Q: What does DFT-r2SCAN give for Na2AgF4 [P21/c] (at 300 K)?
A: The a-axis lattice thermal conductivity is 2.9 W/m·K, the lattice thermal conductivity along the b axis is 1.9 W/m·K and the κ_lat (c axis) is 2.6 W/m·K.

Task: estimate the r2SCAN+rVV10 with HSE06 band edges result for Si_{Ge} in monoclinic BaGeSiS4 [P2_1/m, no. 11] (at the allowed chemical potentials that minimize its formation energy) (remark: further charges may be stable).
Answer: midgap formation energy 1.41 eV

Task: estimate the DFT-r2SCAN result for orthorhombic In3LaCa2 [Cmmm, no. 65].
Answer: real permittivity ε′ at 633 nm -6.8 and imaginary permittivity ε″ at 633 nm 21

Task: estimate the r2SCAN+rVV10 result for triclinic C24H22N2O22V2 [P-1, no. 2].
Answer: absolute value of eQV_zz/h at the vanadium nucleus 9.70 MHz and highest nuclear quadrupole resonance frequency of vanadium 2.08 MHz

Q: What does DFT-r2SCAN give for V2SF4 [P4/nmm]?
A: The mean atomic volume is 14.9 Å³ per atom.

Task: estimate the DFT-r2SCAN result for monoclinic Pb2NaIO6 [P2_1/c, no. 14].
Answer: vibrational frequency with the highest IR intensity 387 1/cm, integrated molar absorption coefficient of the strongest IR band 771 km/mol, sum of IR intensities 6454 km/mol and highest polar LO phonon frequency 706 1/cm

Task: estimate the r2SCAN with HSE06 band edges result for O vacancy in ScVO4 [Cmcm] (site 8f at 0 0.24 0.04) (remark: further charges may be stable).
Answer: number of unpaired spins in charge state +2 0.00 and number of unpaired spins in charge state +1 1

Q: What does r2SCAN with HSE06 band edges give for V_{Zn} in triclinic InZn3AgS5 [P1, no. 1] (1a site (0.5, 0.34, 0.01), most favorable growth conditions for the defect) (remark: further charges may be stable)?
A: The charge-state +2 formation energy (EF at the VB maximum) is 1.62 eV, the charge-state 0 formation energy (EF at the VB maximum) is 2.08 eV, the charge-state -1 formation energy (EF at the VB maximum) is 2.63 eV and the charge-state -2 formation energy (EF at the VB maximum) is 3.60 eV.

Experiment gives RuLaBa2O6 (P-1) an ordered moment of 1.96 μB (powder, for Ru, neutron diffraction).
Q: What does DFT-PBEsol give for rhombohedral RuLaBa2O6 [R-3, no. 148]?
A: The maximum spin magnetic moment on a single atom is 1.498 Bohr magnetons.

Task: estimate the DFT-r2SCAN result for orthorhombic SnAgLa [Pnma, no. 62].
Answer: DOS at EF with SOC 0.27 per eV per atom

Q: What does DFT-HSE06 give for cubic Cs2SeI6 [Fm-3m, no. 225]?
A: The theoretical direct band gap is 1.66 eV, the theoretical band gap in the presence of spin-orbit coupling is 1.14 eV and the theoretical smallest same-k valence-to-conduction gap with SOC is 1.38 eV.

Q: What does r2SCAN+rVV10 give for Fm-3m K2O(110) on I-42d CuGaSe2(110)?
A: The work of interfacial separation is 1.25 J/m², the minimum atom–atom distance between film and substrate is 1.78 angstrom and the interfacial dipole is -3.11 eV.

Q: What does r2SCAN+rVV10 give for monoclinic Po2Se3 [C2/m, no. 12]?
A: The mean Po Bader volume is 27.5 Å³ and the mean Se Bader volume is 29.5 Å³.

Task: estimate the DFT-r2SCAN result for orthorhombic Zn4Pt4Y3 [Immm, no. 71].
Answer: shear modulus 28.0 GPa, modulus of elasticity 78.0 GPa, transverse contraction ratio 0.39, crystallographic density Dx 10.5 g/cm³, incompressibility K 119 GPa and universal elastic anisotropy index 1.7

Q: What does r2SCAN, at 300 K with vibrations give for orthorhombic Co5Mg2B4 [Fmmm, no. 69]?
A: The V(300 K) from r2SCAN with phonon contributions is 10.27 Å³ per atom.

Task: estimate the DFT-r2SCAN result for a neutral Bi interstitial in Pd8In2Bi [P4/mmm] (33-atom cell).
Answer: maximum displacement of a host atom from its unrelaxed position 2.660 angstrom